We ran PBEsol, harmonic, at constant volume on LuAlCO (space group P3m1) (element: Al) and found that its vibrational heat capacity at 298 K from PBEsol harmonic phonon calculations is 74.8 J/(mol K).
We ran PBEsol, harmonic on K3W2Co4As6 (space group I4/mmm) and found that its upper bound over lower bound of the lowest phononic bandgap from DFT-PBEsol (taken as 1 without a gap) is 1, its ZPE (PBEsol) is 33.3 meV per atom and its S_vib (298 K, PBEsol) is 488 J/(mol K).
We ran PBEsol, quasi-harmonic to first order, at constant pressure, with the electrons' part, if any on anatase TiO2 (space group I41/amd) and found that its heat capacity at constant pressure at 300 K by PBEsol is 56.7 J/(mol K). Measurements on it find a heat capacity of 55.3 J/(mol K) (anatase, 298.15 K).
When PbBr2 (space group Fm-3m) (temperature: 300) is calculated with PET-OMAD, anharmonic (SCPH), at 300 K (on a structure that the potential relaxed and DFT didn't), the V(300 K) from SCPH with an ML potential is 33.04 Å³ per atom and the vibrational entropy at room temperature from SCPH with a machine-learning potential is 160.2 J/(mol K). As measured, PbBr2 (Pnma) has a volume of 30.32 Å³/atom (diffraction). As measured, PbBr2 (orthorhombic, Pnma) has a standard entropy of 161.5 J/(mol K) (298 K).
When γ-CuI (space group F-43m) is calculated with GGA-PBEsol, the mean linear thermal expansivity at room temperature is 13.85 ppm/°C, the mode-averaged Grüneisen parameter at room temperature is 1.334, the C_p at room temperature is 49.38 J/(mol K) and the entropy at 298.15 K is 88.88 J/(mol K). As measured, it has a linear thermal expansion coefficient of 19.2 10⁻⁶/K, a heat capacity of 54.1 J/(mol K) (298 K) and a standard entropy of 96.7 J/(mol K) (298 K).
We ran a learned potential, quasi-harmonic to first order, at constant pressure, on a structure that the potential relaxed and DFT didn't on delafossite CuCrO2 and found that its heat capacity at constant pressure at 300 K by a learned potential is 74.4 J/(mol K). In experiments on it, the heat capacity is 76.52 J/(mol K) (powder, 298.15 K, DSC and drop calorimetry).
We ran PET-MAD, harmonic (on a structure that the potential relaxed and DFT didn't) on ordered AuI0.5Cl1.5 (space group P3112) and found that its upper-to-lower edge frequency ratio of the lowest phonon band gap (machine-learning potential, 1 if no gap) is 1.22, its zero-point energy from a machine-learned potential is 24.0 meV per atom, its S_vib (298 K, MLIP) is 137.4 J/(mol K) and its lattice specific heat C_v at 298 K (harmonic phonons, ML potential) is 71.4 J/(mol K).
We ran GGA-PBEsol on K4HF3 (space group Pm-3m) and found that its average high-frequency dielectric constant is 2.215, its mean linear thermal expansivity at room temperature is 34.35 ppm/°C, its mode-averaged Grüneisen parameter at room temperature is 1.538, its C_p at room temperature is 185.20 J/(mol K), its entropy at 298.15 K is 250.16 J/(mol K) and its mean long-wavelength refractive index is 1.488.
When Lu2MnPt2 (space group Immm) is calculated with r²SCAN, harmonic, the upper bound over lower bound of the lowest forbidden phonon frequency range (DFT-r2SCAN, 1 if there is none) is 1.13, the E_ZPE (r2SCAN) is 21.3 meV per atom and the r²SCAN-calculated S_vib at 298 K is 212.5 J/(mol K).
When NbV (space group Pm-3m) is calculated with PET-OMAD-S (machine-learned potential), the mean linear thermal expansivity at room temperature is 9.624 ppm/°C, the mode-averaged Grüneisen parameter at room temperature is 1.691, the C_p at room temperature is 48.20 J/(mol K) and the entropy at 298.15 K is 69.36 J/(mol K).
We ran a learned potential, harmonic, at constant volume, on a structure that the potential relaxed and DFT didn't on Na3VO4 (space group Pnma) and found that its lattice specific heat C_v at 298 K (harmonic phonons, ML potential) is 156.8 J/(mol K). In the lab, Na3VO4 (phase not stated) shows a heat capacity of 164.85 J/(mol K) (298 K).
When K2HI2O6Cl (space group Pca21) is calculated with r²SCAN, harmonic, the r²SCAN-calculated S_vib at 298 K is 330 J/(mol K), the r2SCAN frequency of the softest cell-doubling mode (imaginary shown as negative) is 21 cm⁻¹, the ω_max(Γ) (r2SCAN, no LO-TO splitting) is 3054 cm⁻¹, the first moment of the normalized r2SCAN phonon density of states is 388 cm⁻¹, the E_ZPE (r2SCAN) is 72.1 meV per atom and the softest unstable phonon frequency calculated with the r2SCAN functional (negative, or 0 if there is none) is 0 cm⁻¹.
When wurtzite BN is calculated with GGA-PBE, the lowest optical phonon frequency at Γ (imaginary shown as negative) is 471.8 cm⁻¹, the mean linear thermal expansivity at room temperature is 1.774 ppm/°C, the linear thermal expansion coefficient perpendicular to the c axis at room temperature is 1.751 ppm/°C, the α_c at room temperature is 1.822 ppm/°C, the mode-averaged Grüneisen parameter at room temperature is 0.861 and the C_p at room temperature is 16.658 J/(mol K). In the lab, it shows a linear thermal expansion coefficient of 2.7 10⁻⁶/K (wurtzite, 296 K), a linear thermal expansion coefficient of 2.3 10⁻⁶/K (wurtzite, in the basal plane, 300 K), a linear thermal expansion coefficient of 2.7 10⁻⁶/K (wurtzite, along c, 300 K) and a heat capacity of 16.45 J/(mol K) (w-BN, wurtzite, 298.15 K, adiabatic calorimetry).
We ran PBEsol, harmonic on CaPtN (space group P42/mmc) and found that its upper bound over lower bound of the lowest phononic bandgap from DFT-PBEsol (taken as 1 without a gap) is 1.16, its ZPE (PBEsol) is 51.6 meV per atom and its S_vib (298 K, PBEsol) is 86.1 J/(mol K).
We ran PET-OMAD-S (machine-learned potential) on SrB6 (space group Pm-3m) and found that its lowest optical phonon frequency at Γ (imaginary shown as negative) is 209.8 cm⁻¹, its mean linear thermal expansivity at room temperature is 5.496 ppm/°C, its mode-averaged Grüneisen parameter at room temperature is 0.991, its C_p at room temperature is 97.44 J/(mol K) and its entropy at 298.15 K is 78.26 J/(mol K). Measurements on SrB6 (Pm-3m) find a linear thermal expansion coefficient of 6.7 10⁻⁶/K (293 to 1073 K).
We ran r²SCAN, harmonic on half-Heusler ZrPtSn and found that its upper bound over lower bound of the lowest forbidden phonon frequency range (DFT-r2SCAN, 1 if there is none) is 1.07, its E_ZPE (r2SCAN) is 27.9 meV per atom and its r²SCAN-calculated S_vib at 298 K is 105.6 J/(mol K).
We ran PBEsol, harmonic, at constant volume on YbRhH3 (space group Pm-3m) (element: Rh) and found that its vibrational heat capacity at 298 K from PBEsol harmonic phonon calculations is 73.0 J/(mol K).
We ran LDA on galena (PbS) (space group Fm-3m) and found that its mean linear thermal expansivity at room temperature is 16.44 ppm/°C, its mode-averaged Grüneisen parameter at room temperature is 2.010, its C_p at room temperature is 49.60 J/(mol K) and its entropy at 298.15 K is 86.66 J/(mol K). In experiments on it, the linear thermal expansion coefficient is 19 10⁻⁶/K (galena, 300 K), the Grüneisen parameter is 1.98 (polycrystal, 320 K), the heat capacity is 49 J/(mol K) (298 K) and the standard entropy is 91.2 J/(mol K) (298.15 K, evaluated compilation).
When GdCo3B2 (space group P6/mmm) is calculated with PBEsol, harmonic, at constant volume, the vibrational heat capacity at 298 K from PBEsol harmonic phonon calculations is 123.6 J/(mol K).
When Ir2AlGe2 (space group P-3m1) (element: Ge) is calculated with a learned potential, harmonic, on a structure that the potential relaxed and DFT didn't, the upper-to-lower edge frequency ratio of the lowest phonon band gap (machine-learning potential, 1 if no gap) is 1.27, the zero-point energy from a machine-learned potential is 31.7 meV per atom, the S_vib (298 K, MLIP) is 170.0 J/(mol K), the Ge phonon band center (MLIP) is 171 cm⁻¹ and the one-dimensional root-mean-square displacement of germanium at 298 K (MLIP) is 0.081 angstrom.
We ran GGA-PBEsol on Cr3Mo (space group Fm-3m) and found that its mean linear thermal expansivity at room temperature is 6.169 ppm/°C, its mode-averaged Grüneisen parameter at room temperature is 1.655, its C_p at room temperature is 92.08 J/(mol K) and its entropy at 298.15 K is 97.12 J/(mol K).
We ran PET-OMAD-S (machine-learned potential) on LuPd2Sn (space group Fm-3m) and found that its lowest optical phonon frequency at Γ (imaginary shown as negative) is 74.92 cm⁻¹, its mean linear thermal expansivity at room temperature is 18.68 ppm/°C, its mode-averaged Grüneisen parameter at room temperature is 3.015, its C_p at room temperature is 102.80 J/(mol K) and its entropy at 298.15 K is 186.48 J/(mol K).
We ran GGA-PBEsol on rock-salt HfC (space group Fm-3m) and found that its mean linear thermal expansivity at room temperature is 5.264 ppm/°C, its mode-averaged Grüneisen parameter at room temperature is 1.574, its C_p at room temperature is 37.92 J/(mol K) and its entropy at 298.15 K is 39.16 J/(mol K). In the lab, HfC (Fm-3m) shows a linear thermal expansion coefficient of 6.59 10⁻⁶/K (polycrystal, 298 to 885 K, interferometric dilatometry), a heat capacity of 38.2 J/(mol K) and a standard entropy of 41.173 J/(mol K) (298 K).
When LuCuSn (space group P63mc) is calculated with PBEsol, harmonic, at constant volume, the vibrational heat capacity at 298 K from PBEsol harmonic phonon calculations is 72.3 J/(mol K).